DFT results

When monoclinic Co2Ni2Ir in C2/m is calculated with r²SCAN, the formation energy is 0.02 eV/atom.
We ran r²SCAN+U+rVV10 on orthorhombic MnSnVO6 in Pbcn and found that its formation energy is -2.09 eV/atom.
We ran r²SCAN on a random alloy of Ga0.117Al0.883N in P63mc and found that its formation energy is -1.51 eV/atom.
We ran r²SCAN on Rh3Ga in Imm2 and found that its formation energy is -0.30 eV/atom.
When orthorhombic Ba2BiInS5 in Cmc21 is calculated with optB86b-vdW, the formation energy is -1.38 eV/atom.
We ran r²SCAN+rVV10 on RbPbBi in Imm2 and found that its formation energy is -0.38 eV/atom.
When rhombohedral Ni2Zr3S6 in R3 is calculated with r²SCAN+rVV10, the formation energy is -1.52 eV/atom.
When orthorhombic C5H6Br2N2O2 in Pnma is calculated with r²SCAN+rVV10, the formation energy is -0.22 eV/atom.
When hexagonal ReBeCN in P63mc is calculated with r²SCAN, the formation energy is -0.08 eV/atom.
We ran DFT-LDA on tetragonal MgAg2GeSe4 in I-42m (remark: doubtful: it includes the strain energy of another functional's geometry) and found that its formation energy is -0.37 eV/atom.
We ran r²SCAN on hexagonal Ba11Au12Bi12 in P6322 and found that its formation energy is -0.85 eV/atom.
When orthorhombic Au8Al2Si in Immm is calculated with r²SCAN, the formation energy is -0.13 eV/atom.
When orthorhombic SrIrAl in Pbcm is calculated with r²SCAN, the formation energy is -0.61 eV/atom.
When Li2ZnSnTe4 in Pc is calculated with r²SCAN+rVV10, the formation energy is -0.64 eV/atom.
When tetragonal Sr2PtAuN in P4/mmm is calculated with r²SCAN, the formation energy is -0.79 eV/atom.
We ran r²SCAN+U on orthorhombic Rb2VF6 in Immm and found that its formation energy is -3.16 eV/atom.
We ran r²SCAN+rVV10 on monoclinic ordered Hf0.5Zr0.5SeTe in C2/m and found that its formation energy is -1.27 eV/atom.
When Y2Pt3Si2 in Pbam is calculated with r²SCAN, the formation energy is -1.30 eV/atom.
We ran r²SCAN on monoclinic NaTiF5 in C2/c and found that its formation energy is -3.52 eV/atom.
When monoclinic CaFe3Al9 in C2/m is calculated with r²SCAN, the formation energy is -0.27 eV/atom.
When triclinic Ba6Sr4V6O25 in P1 is calculated with r²SCAN, the formation energy is -3.11 eV/atom.
We ran r²SCAN+rVV10 on monoclinic C5H6N4OS in C2/c and found that its formation energy is -0.21 eV/atom.
We ran r²SCAN on triclinic Na3Ag2HP4O14 in P-1 and found that its formation energy is -1.95 eV/atom.
When pyrite-type ruthenium diselenide is calculated with r²SCAN, the formation energy is -0.53 eV/atom. Experiment gives it a formation enthalpy of -162.1 kJ/mol (298.15 K, static decomposition pressures).